Simulation summary

crystal  space group  case  measured  theory  remark  result
LaBO3  Pm-3m  -  LaBO3 (high-temperature monoclinic, P21/m): density 5.06 g/cm³ (directly measured density)  DFT (r2SCAN)  -  density 7.00 g/cm³; energy above competing phases 964 meV/atom; cohesive energy 6.11 eV/atom
cubic BN  -  +1% (111) biaxial strain  unstrained BN (cubic, F-43m): Poisson's ratio 0.15; unstrained BN (cubic, zinc blende, F-43m): Debye temperature 1730 K; unstrained BN (zinc blende, F-43m): longitudinal speed of sound 16000 m/s (orientational average, inelastic X-ray scattering), transverse speed of sound 11200 m/s (orientational average, inelastic X-ray scattering)  DFT (PBEsol)  -  Poisson's ratio (Hill average) 0.113; longitudinal speed of sound in a polycrystal 15.80 km/s; transverse speed of sound in a polycrystal 10.44 km/s; elastic Debye temperature 1874 K
Ir<sub>3</sub>Mn<sub>3</sub>Ge<sub>2</sub>B  P-6, No. 174  -  -  DFT (r2SCAN)  -  volume 14 Å³ per atom
ordered Mg<sub>0.5</sub>Cd<sub>0.5</sub>Se  R3m, No. 160  -  -  HSE06@PBE  -  computed smallest direct gap 2.184 eV
BeSbAs  Pna2<sub>1</sub>, No. 33  -  -  DFT (r2SCAN)  -  density 4.99 g/cm³; energy above competing phases 67 meV/atom; cohesive energy 3.13 eV/atom
Al<sub>2</sub>Mo  Cmmm, No. 65  (010) slab, 12.1 Å thick  -  DFT (LDA)  -  work function 4.6 eV
Na<sub>2</sub>Te  Fm-3m, No. 225  -  volume 32.42 Å³/atom (diffraction)  PBEsol+D3(BJ)  -  volume 30 Å³ per atom
HfPbO<sub>3</sub>  R-3c, No. 167  -  HfPbO3 (perovskite, Pbam): band gap 3.4 eV (optical measurement)  DFT (PBE)  -  computed band gap 2.8 eV
BiSb5Te9  Cm  sheet, 1 layer  -  PET-MAD-S 1.6+D3(BJ) (machine-learned potential)  -  cleavage energy 0.3 J/m²
SnInF<sub>3</sub>  Cm, No. 8  -  -  hybrid DFT (HSE06)  -  computed least direct gap 3.95 eV
Cs<sub>2</sub>GeI<sub>3</sub>Cl  Cmc2<sub>1</sub>, No. 36  -  -  r²SCAN+rVV10  -  density 4.14 g/cm³; energy above competing phases 11 meV/atom; cohesive energy 2.94 eV/atom
K3MoOHS4  Pmn21  -  -  r²SCAN+rVV10  -  magnetic moment 0.0 μB per atom
PdRb<sub>2</sub>Se<sub>6</sub>  P4<sub>2</sub>/m, No. 84  -  -  r²SCAN+rVV10  -  volume 29 Å³ per atom
rock-salt HfN  Fm-3m  -  formation enthalpy -373.6 kJ/mol (298 K, Kubaschewski thermochemical tables)  DFT (r2SCAN)  -  formation energy -1.9 eV per atom
TiSm<sub>3</sub>Sb<sub>5</sub>  P6<sub>3</sub>/mcm, No. 193  -  volume 25.49 Å³/atom (295 K, diffraction)  r²SCAN+rVV10  -  volume 26 Å³ per atom
Ba2MgB6O12  P-3m1  -  -  DFT (r2SCAN)  -  density 3.61 g/cm³; energy above competing phases 95 meV/atom; cohesive energy 6.44 eV/atom
SnSiO4  I-4  on the lattice of GeSiO4  -  DFT (r2SCAN)  doubtful  hole mass (harmonic mean over directions) 3.130 m_e
U2HfO6  P21/m  -  -  DFT (r2SCAN)  -  density 10.82 g/cm³; cohesive energy 7.45 eV/atom
PtCu<sub>2</sub>TlO<sub>4</sub>  I4/mmm, No. 139  -  -  r²SCAN+rVV10  -  largest atomic moment 0.49 μB; magnetisation 0.00 T; size of the spin polarisation at Fermi level 0.0 %; lead of parallel spins over the best other order -61 meV per magnetic atom
TlRbTe  P2<sub>1</sub>3, No. 198  -  -  r²SCAN+rVV10  -  volume 43 Å³ per atom
vacancy-ordered double perovskite SnRb<sub>2</sub>Cl<sub>6</sub>  -  -  optical gap 4.42 eV (powder, diffuse reflectance)  DFT (PBEsol)  -  computed smallest direct gap 2.449 eV
Ga<sub>7</sub>Zn<sub>2</sub>Pd<sub>4</sub>Li<sub>5</sub>  C2/m, No. 12  -  -  a learned potential, quasi-harmonic to first order, on a structure that the potential relaxed and DFT didn't  -  mean linear thermal expansion at 300 K by a learned potential 20.7 10⁻⁶/K; mean Grüneisen parameter at 300 K by a learned potential 2.00; thermal pressure coefficient at 300 K by a learned potential 5.35 MPa/K
cubic InP  F-43m, No. 216  -  hole mass 0.6 m_e (300 K)  vdW-DF-C09  -  hole mass (harmonic mean over directions) 0.099 m_e
Ba4NI4Cl  I222  -  -  r²SCAN+rVV10  -  magnetic moment 0.0 μB per atom